{"formula": "SrFeTeO6", "sg": "C2", "xc": "r²SCAN+U", "lattice vibrational entropy at 50 K [J/(mol K)]": 13.5, "lattice vibrational entropy at 100 K [J/(mol K)]": 46.8, "lattice vibrational entropy at 200 K [J/(mol K)]": 116.1, "lattice vibrational entropy at 298 K [J/(mol K)]": 176.4, "lattice vibrational entropy at 600 K [J/(mol K)]": 309.6, "lattice vibrational entropy at 1000 K [J/(mol K)]": 418.5}
{"formula": "amorphous Sb53Te47", "xc": "r²SCAN+rVV10", "remark": "a learned potential made the glass", "lattice vibrational entropy at 300 K [k_B per atom]": 6.05, "zero-point energy per atom [meV per atom]": 17.0}
{"formula": "Co2PdAl3", "sg": "P4/mmm", "case": "(110) surface, 7.9 Å film", "xc": "PBEsol+DMFT", "γ [mJ/(mol K²)]": 22.350}
{"formula": "BaPtGa2", "sg": "Cmcm", "xc": "DFT (r2SCAN)", "distance to the convex hull [meV per atom]": 1, "crystal binding energy relative to isolated atoms [eV/atom]": 4.14, "DOS at the Fermi level [per eV per atom]": 0.50, "bare linear specific-heat coefficient γ_b [mJ/(mol K²)]": 4.76, "density ρ [g/cm^3]": 8.25, "formation energy E_f calculated with spin–orbit coupling (SOC) [eV/atom]": -0.779}
{"formula": "AgMg2F5", "sg": "Cmcm, orthorhombic", "xc": "DFT (r2SCAN)", "C_V,m at 50 K [J/(mol K)]": 32.8, "C_V,m at 100 K [J/(mol K)]": 78.4, "C_V,m at 200 K [J/(mol K)]": 141.6, "C_V,m at 298 K [J/(mol K)]": 168.0, "C_V,m at 600 K [J/(mol K)]": 190.4, "C_V,m at 1000 K [J/(mol K)]": 196.0}
{"formula": "CaZnGe2", "sg": "P2_1/m, monoclinic", "xc": "DFT (r2SCAN)", "distance to the convex hull [meV per atom]": 65, "crystal binding energy relative to isolated atoms [eV/atom]": 3.23, "DOS at the Fermi level [per eV per atom]": 0.20, "bare linear specific-heat coefficient γ_b [mJ/(mol K²)]": 1.84, "density ρ [g/cm^3]": 5.05}
{"formula": "NiCoMnF6", "sg": "P4_2nm, tetragonal", "xc": "r²SCAN+U", "lattice vibrational entropy at 50 K [J/(mol K)]": 12.6, "lattice vibrational entropy at 100 K [J/(mol K)]": 54.0, "lattice vibrational entropy at 200 K [J/(mol K)]": 143.1, "lattice vibrational entropy at 298 K [J/(mol K)]": 214.2, "lattice vibrational entropy at 600 K [J/(mol K)]": 358.2, "lattice vibrational entropy at 1000 K [J/(mol K)]": 469.8}
{"formula": "copper germanide (Cu3Ge)", "sg": "Pm-3m, cubic", "xc": "PET-OMAD-S (machine-learned potential)", "lowest q = 0 optical phonon frequency ν_opt (minus sign if imaginary) [cm-1]": 122.7, "isotropically averaged linear thermal expansion coefficient (TEC) at 300 K [10⁻⁶/K]": 23.69, "Grüneisen γ(300 K)": 2.678, "constant-pressure heat capacity at 300 K [J/(mol K)]": 101.24, "298.15 K entropy [J/(mol K)]": 146.84}
{"formula": "SrIrSb2", "sg": "Cmcm", "xc": "r²SCAN+rVV10", "distance to the convex hull [meV per atom]": 56, "crystal binding energy relative to isolated atoms [eV/atom]": 4.48, "DOS at the Fermi level [per eV per atom]": 0.40, "bare linear specific-heat coefficient γ_b [mJ/(mol K²)]": 3.80, "density ρ [g/cm^3]": 8.45, "formation energy E_f calculated with spin–orbit coupling (SOC) [eV/atom]": -0.692}
{"formula": "MgCoAs", "sg": "Pnma, orthorhombic", "xc": "DFT (r2SCAN)", "distance to the convex hull [meV per atom]": 131, "crystal binding energy relative to isolated atoms [eV/atom]": 3.46, "DOS at the Fermi level [per eV per atom]": 0.46, "bare linear specific-heat coefficient γ_b [mJ/(mol K²)]": 3.21, "density ρ [g/cm^3]": 5.97}
{"formula": "NiZn3", "sg": "I4/mmm, tetragonal", "xc": "DFT (r2SCAN)", "distance to the convex hull [meV per atom]": 38, "crystal binding energy relative to isolated atoms [eV/atom]": 2.43, "DOS at the Fermi level [per eV per atom]": 0.34, "bare linear specific-heat coefficient γ_b [mJ/(mol K²)]": 3.20, "density ρ [g/cm^3]": 8.43}
{"formula": "Al6PAs4Sb", "sg": "Pmm2, orthorhombic", "xc": "DFT (r2SCAN)", "lowest q = 0 optical phonon frequency ν_opt (minus sign if imaginary) [cm-1]": 59.12, "isotropically averaged linear thermal expansion coefficient (TEC) at 300 K [10⁻⁶/K]": 3.750, "Grüneisen γ(300 K)": 0.541, "constant-pressure heat capacity at 300 K [J/(mol K)]": 262.8, "298.15 K entropy [J/(mol K)]": 326.9}
{"formula": "Y3ZnGa3Sn2", "sg": "P-62m, hexagonal", "xc": "DFT (r2SCAN)", "distance to the convex hull [meV per atom]": 139, "crystal binding energy relative to isolated atoms [eV/atom]": 3.79, "DOS at the Fermi level [per eV per atom]": 0.37, "bare linear specific-heat coefficient γ_b [mJ/(mol K²)]": 7.92, "density ρ [g/cm^3]": 6.47, "formation energy E_f calculated with spin–orbit coupling (SOC) [eV/atom]": -0.584}
{"formula": "alpha-NaFeO2-type SrHfN2", "xc": "DFT (PBEsol)", "lowest q = 0 optical phonon frequency ν_opt (minus sign if imaginary) [cm-1]": 98.58, "isotropically averaged linear thermal expansion coefficient (TEC) at 300 K [10⁻⁶/K]": 9.229, "in-plane (⊥ c) coefficient of linear thermal expansion at 300 K [10⁻⁶/K]": 9.649, "linear thermal expansion coefficient parallel to the c axis at 300 K [10⁻⁶/K]": 8.388, "Grüneisen γ(300 K)": 1.920, "constant-pressure heat capacity at 300 K [J/(mol K)]": 83.60}
{"formula": "YCu7O12", "sg": "Im-3, cubic", "xc": "PBEsol+DMFT", "γ [mJ/(mol K²)]": 26.92}
{"formula": "gadolinium pyrogermanate (Gd2Ge2O7)", "sg": "P4_12_12, tetragonal", "xc": "DFT (r2SCAN)", "lattice vibrational entropy at 50 K [J/(mol K)]": 16, "lattice vibrational entropy at 100 K [J/(mol K)]": 62, "lattice vibrational entropy at 200 K [J/(mol K)]": 154, "lattice vibrational entropy at 298 K [J/(mol K)]": 230, "lattice vibrational entropy at 600 K [J/(mol K)]": 393, "lattice vibrational entropy at 1000 K [J/(mol K)]": 525}
{"formula": "titanium aluminide (TiAl)", "sg": "Pnma, orthorhombic", "xc": "PBEsol+DMFT", "γ [mJ/(mol K²)]": 3.862}
{"formula": "MgRh2Sn2", "sg": "P4/mbm, tetragonal", "xc": "DFT (r2SCAN)", "distance to the convex hull [meV per atom]": 93, "crystal binding energy relative to isolated atoms [eV/atom]": 4.27, "DOS at the Fermi level [per eV per atom]": 0.23, "bare linear specific-heat coefficient γ_b [mJ/(mol K²)]": 2.75, "density ρ [g/cm^3]": 8.63, "formation energy E_f calculated with spin–orbit coupling (SOC) [eV/atom]": -0.447}
{"formula": "La2ZnGa7", "sg": "P-4m2, tetragonal", "xc": "DFT (r2SCAN)", "distance to the convex hull [meV per atom]": 0.0, "crystal binding energy relative to isolated atoms [eV/atom]": 3.49, "DOS at the Fermi level [per eV per atom]": 0.27, "bare linear specific-heat coefficient γ_b [mJ/(mol K²)]": 6.3, "density ρ [g/cm^3]": 6.87}
{"formula": "SrAg8In4", "sg": "I4/mmm, tetragonal", "xc": "DFT (r2SCAN)", "distance to the convex hull [meV per atom]": 70, "crystal binding energy relative to isolated atoms [eV/atom]": 2.75, "DOS at the Fermi level [per eV per atom]": 0.32, "bare linear specific-heat coefficient γ_b [mJ/(mol K²)]": 9.8, "density ρ [g/cm^3]": 8.63}
{"formula": "Cu2Ag6Zn3Si2", "sg": "P-43m, cubic", "xc": "r²SCAN, quasi-harmonic to first order, at constant pressure, with the electrons' part, if any", "r2SCAN-calculated heat capacity Cp at 300 K [J/(mol K)]": 328}
{"formula": "β-tungsten monoboride (WB)", "sg": "Cmcm, orthorhombic", "xc": "DFT (r2SCAN)", "average atomic volume at 300 K [Å^3/atom]": 10.43, "ρ(300 K) [g/cm^3]": 15.49, "static-lattice bulk modulus [GPa]": 358, "K(T = 0 K) [GPa]": 352, "K(T = 300 K) [GPa]": 348, "isobaric heat capacity at 300 K [J/(mol K)]": 38.6, "experiment": "density = 16 g/cm³ (β); WB (I41/amd): volume = 10.27 Å³/atom (diffraction); WB (I41/amd): bulk modulus = 381 GPa (powder, radial X-ray diffraction in a diamond anvil cell to 36 GPa), heat capacity = 33.52 J/(mol K) (298.16 K)"}
{"formula": "Co3IrSe8", "sg": "C2/m, monoclinic", "xc": "r²SCAN+rVV10", "distance to the convex hull [meV per atom]": 75, "crystal binding energy relative to isolated atoms [eV/atom]": 3.98, "DOS at the Fermi level [per eV per atom]": 0.65, "bare linear specific-heat coefficient γ_b [mJ/(mol K²)]": 18.4, "density ρ [g/cm^3]": 7.57, "formation energy E_f calculated with spin–orbit coupling (SOC) [eV/atom]": -0.305}
{"formula": "Y6CrGe", "sg": "Amm2, orthorhombic", "xc": "PET-OMat, harmonic, at constant volume, on a structure that the potential relaxed and DFT didn't", "MLIP harmonic C_V(298 K) [J/(mol K)]": 194.4}
{"formula": "Sc11Cu4Al9", "sg": "Cmmm", "xc": "DFT (r2SCAN)", "distance to the convex hull [meV per atom]": 2, "crystal binding energy relative to isolated atoms [eV/atom]": 4.30, "DOS at the Fermi level [per eV per atom]": 0.58, "bare linear specific-heat coefficient γ_b [mJ/(mol K²)]": 33.1, "density ρ [g/cm^3]": 3.75}
{"formula": "Pd3Au2In8", "sg": "Cmmm, orthorhombic", "xc": "DFT (r2SCAN)", "distance to the convex hull [meV per atom]": 38, "crystal binding energy relative to isolated atoms [eV/atom]": 3.36, "DOS at the Fermi level [per eV per atom]": 0.32, "bare linear specific-heat coefficient γ_b [mJ/(mol K²)]": 9.9, "density ρ [g/cm^3]": 9.80, "formation energy E_f calculated with spin–orbit coupling (SOC) [eV/atom]": -0.419}
{"formula": "NbMo2", "sg": "Fmmm, orthorhombic", "xc": "DFT (PBEsol)", "lowest q = 0 optical phonon frequency ν_opt (minus sign if imaginary) [cm-1]": 149.6, "isotropically averaged linear thermal expansion coefficient (TEC) at 300 K [10⁻⁶/K]": 5.207, "Grüneisen γ(300 K)": 1.584, "constant-pressure heat capacity at 300 K [J/(mol K)]": 71.04, "298.15 K entropy [J/(mol K)]": 85.59}
{"formula": "Sc6Zr3In", "sg": "P21/m", "xc": "DFT (r2SCAN)", "distance to the convex hull [meV per atom]": 75, "crystal binding energy relative to isolated atoms [eV/atom]": 4.45, "DOS at the Fermi level [per eV per atom]": 0.78, "bare linear specific-heat coefficient γ_b [mJ/(mol K²)]": 18.3, "density ρ [g/cm^3]": 4.61}
{"formula": "FeAl2", "sg": "Fd-3m", "case": "double counting: fixed, bands: r2scan, kelvin: 600", "xc": "r²SCAN+DMFT at 600 K with a fixed double counting", "percentage of magnetic-ion-derived states at the poorer edge of the DMFT gap E_g, reported as 0 if E_g is zero or set by a wide band [%]": 0.00, "electronic heat capacity coefficient by DMFT [mJ/(mol K²)]": 6.3}
{"formula": "Ca3Ni2Ga3", "sg": "Cmcm", "xc": "DFT (r2SCAN)", "distance to the convex hull [meV per atom]": 41, "crystal binding energy relative to isolated atoms [eV/atom]": 3.46, "DOS at the Fermi level [per eV per atom]": 0.47, "bare linear specific-heat coefficient γ_b [mJ/(mol K²)]": 8.80, "density ρ [g/cm^3]": 4.49}
{"formula": "HfRu2Ge", "sg": "Fm-3m", "case": "(110) surface, 4.4 Å film", "xc": "PBEsol+DMFT", "γ [mJ/(mol K²)]": 7.648}
{"formula": "AgMn4O8", "sg": "I4/m", "xc": "DFT (r2SCAN)", "distance to the convex hull [meV per atom]": 15, "crystal binding energy relative to isolated atoms [eV/atom]": 4.80, "DOS at the Fermi level [per eV per atom]": 0.32, "bare linear specific-heat coefficient γ_b [mJ/(mol K²)]": 9.8, "density ρ [g/cm^3]": 5.67}